Computed values

compound	space group	system	theory	remark	result	lab value
Ga4Rh4La3	No. 12	-	DFT (r2SCAN)	-	D(EF) 0.69 per eV per atom	-
Pb4Ge7C5	No. 6	at 5 GPa	DFT-PBEsol	-	N(E) within ~0.4 eV of EF 0.273 states/eV per atom	-
I222 Ag2BaSnSe4(001)/R-3c Ga2O3(01-12)	-	-	r2SCAN+rVV10 with HSE06 band edges	-	valence band lineup (Ag2BaSnSe4 measured from Ga2O3) 3.75 eV; conduction band lineup (Ag2BaSnSe4 measured from Ga2O3) -0.01 eV	-
ordered Mg0.25Hg0.5Zn0.25Te	No. 25	-	PET-MAD-S 1.6 (machine-learned potential)	-	Debye temperature (elastic) 159.5 K	-
Al2Cu3Ru2Nb	No. 156	-	DFT (r2SCAN)	-	N(E) within ~0.2 eV of EF 0.383 states/eV per atom	-
Al2ZnPt2	No. 164	-	DFT (r2SCAN)	-	ρλ product along the least favorable axis 15.5 ×10⁻¹⁶ Ω m²	-
Mg2OS	No. 59	-	DFT (r2SCAN)	-	elastic constant C11 160 GPa; elastic constant C12 58.6 GPa; elastic constant C13 48.4 GPa; elastic constant C22 229 GPa; elastic constant C23 67.1 GPa; elastic constant C33 180 GPa	-
Ca6AsP2Cl3	No. 12	-	r2SCAN+rVV10	-	electron DOS mass mde 1.2 m0; conduction band effective density of states Nc at room temperature 3.2e+19 cm⁻³; ΔE to next CB 0.51 eV; effective hole mass 2.0 m0; effective hole mass for density of states calculations 2.8 m0; VB effective density of states at room temperature 1.2e+20 cm⁻³	-
hexagonal MnCsF3	-	-	r2SCAN+U	-	highest spin moment in any atom-centred sphere 4.29 Bohr magnetons; average spin splitting within 1 eV below the valence band maximum 0.000 eV; average spin splitting in the lowest 1 eV of unoccupied states 0.005 eV; energy of the lowest competing magnetic order relative to the lowest altermagnetic order 1.4 meV per magnetic atom	MnCsF3 (Pm-3m): ordered moment = 4.77 μB (for Mn, 10 K, neutron powder diffraction)
WTa2Si2C5	R3m	-	PET-OMAD-S (machine-learned potential)	-	bulk modulus 216 GPa	-
ordered GeS0.25Se0.5Te0.25	No. 10	-	DFT-PBEsol	-	lowest zone-center optical phonon frequency (negative if imaginary) -109.1 1/cm	-
RuNiP6	No. 12	-	DFT (r2SCAN)	-	ratio of absorption cross-section to particle volume for a small sphere suspended in water at wavelengths of 400 to 700 nm 6.6 μm²/μm³; ratio of absorption cross-section to particle volume for a small sphere suspended in water at wavelengths of 700 to 1350 nm 1.6 μm²/μm³	-
Sr6ZrSe8	Fm-3m	-	DFT (r2SCAN)	-	lowest zone-center optical phonon frequency (negative if imaginary) 60.83 1/cm; direction-averaged lattice contribution to the thermal conductivity at room temperature 3.294 W/(m·K); average lattice thermal conductivity of the isotopically pure crystal at room temperature 3.349 W/(m·K)	-
CuHf2As3	P-4m2	-	PET-OMat-S (machine-learned potential)	without LO-TO splitting	highest Γ-point phonon frequency 196 1/cm	-
InP	F-43m	Li migration by the interstitial mechanism, zinc-blende, charge +1	hybrid DFT (HSE06)	-	3D migration energy barrier Em 0.62 eV	-
GaCo2Ge	No. 123	-	DFT (r2SCAN)	-	Co 3d PDOS at EF (states/eV/Co atom) 0.39; Ga 4s PDOS at EF (states/eV/Ga atom) 0.073; Ga 4p PDOS at EF (states/eV/Ga atom) 0.11; Ge 4s PDOS at EF (states/eV/Ge atom) 0.061; Ge 4p PDOS at EF (states/eV/Ge atom) 0.15	-
vysotskite (PdS)	-	Na_Pd (site 1 of 3), 6.25% Na	hybrid DFT (HSE06)	-	calculated occupied-unoccupied gap 0.087 eV; net spin magnetization integrated over the cell 1 Bohr magnetons; highest spin magnetic moment among all atomic sites 0.117 Bohr magnetons	-
HgAg2GeS2TeSe	No. 1	-	DFT-PBEsol	-	heat of formation -0.17 eV per atom	-
Ga3PdY3Ge2	No. 189	-	DFT (r2SCAN)	-	principal component of the electric field gradient at the gallium site -6.91 ×10²¹ V/m²; Ga quadrupolar asymmetry parameter ηQ 0.05; Ga quadrupolar coupling constant CQ (absolute value) 28.6 MHz; highest zero-field quadrupole resonance frequency of the Ga nuclei 14.3 MHz; principal component of the electric field gradient at the germanium site -12.4 ×10²¹ V/m²; Ge quadrupolar asymmetry parameter ηQ 0.00	-
Ga2CuAuLa (110) surface	No. 129	8.7 Å film	DFT (r2SCAN)	-	average nearest-neighbor distance 2.627 Å; film thickness measured between the outermost atomic centers 6.733 Å; shortest interatomic distance 2.369 Å	-
Au5Cu2Pd4	No. 12	-	DFT (r2SCAN)	-	unscreened free-carrier plasma energy ħω_p 5.75 eV; minimum Drude plasma frequency over polarization directions 5.35 eV; LSPR quality factor −ε′/ε″ (λ = 633 nm) 0.43; absorptance averaged over the solar spectrum in the opaque limit 35 %; T_vis of a 10 nm film 28 %; hyperbolic bandwidth 0.00 eV	-
Sc2SeBr2	No. 166	-	r2SCAN+rVV10	-	average volume of scandium atoms by Bader partitioning 11.5 Å^3; average volume of selenium atoms by Bader partitioning 28.1 Å^3; average volume of bromine atoms by Bader partitioning 34.6 Å^3	-
RhLaAsF	No. 129	-	r2SCAN+SOC	-	cell volume per atom 17.8 A^3/atom	-
CoC2N4H2	No. 58	-	DFT (r2SCAN)	-	cell volume per atom 10.3 A^3/atom	volume = 10.48 Å³/atom (293 K, diffraction)
stannite SnZnCu2S4	-	-	PET-OMat-S (machine-learned potential)	without LO-TO splitting	highest Γ-point phonon frequency 326 1/cm	SnZnCu2S4 (I-4): highest zone-centre phonon = 352 cm⁻¹ (single crystal, polarised Raman scattering)
Zr10Co5Ir4CuSn2Bi8	P-4	temperature: 900, bands: hse06, carriers: electrons, doping: 19	AMSET without the carriers' screening of phonons (r2SCAN's bands fitted to HSE06's, with spin-orbit coupling)	-	S (AMSET, ne = 10¹⁹ cm⁻³, T = 900 K) -460 μV/K; AMSET-calculated power factor (PF) at 900 K, maximised over electron concentration 12.8 μW/(cm K²); n-type PF_max at 900 K (AMSET, best axis) 31.4 μW/(cm K²); AMSET n-type PF_best/PF_worst at 900 K and the optimal doping for the best axis 8.9; peak n-type ZT at 900 K with an assumed lattice thermal conductivity 0.79	-
orthorhombic LaInO3	Pnma	Cl on O's site, site 4c at 0.46 0.25 0.61	r2SCAN with HSE06 band edges	-	(0/+1) CTL above the VBM 4.29 eV; (0/+1) CTL below the CBM 0.01 eV	-
1L PtSe2/NiTe2	-	-	r2SCAN+rVV10	-	unrelaxed interfacial cleavage energy 0.317 J/m2; interlayer distance 3.259 Å; WF of the contact 4.667 eV; change in vacuum level upon adsorption of the 2D material 0.154 eV	-
SnMoO5	P21/c	-	r2SCAN+rVV10	-	cell volume per atom 12.0 A^3/atom	-
ScAuBaTe3 (10-1) surface	No. 11	Ba termination above Te	r2SCAN+rVV10	-	tensile surface stress τ averaged over in-plane directions -0.4 N/m	-
PdFr2Br5	No. 123	-	r2SCAN+rVV10 shifted to the HSE06 gap	-	high-frequency relative permittivity 12.9; birefringence in the long-wavelength limit 3.491; birefringence at 589 nm 2.127; optical absorption edge at 1 μm⁻¹ (direct transitions only) 1.20 eV; calculated blueshift of the absorption onset from the bandgap 0.13 eV	-
ordered Hf0.5Zr0.5NiAuSi2	No. 115	2 + 2 superlattice	DFT (r2SCAN)	-	volumetric mass density 9.778 g/cc; average nearest-neighbor distance 2.449 Å; unit-cell parameter a 3.832 Å; lattice constant c 20.66 Å; Zr–neighbour distance averaged over the 16 closest atoms 3.084 Å; Hf–neighbour distance averaged over the 16 closest atoms 3.068 Å	-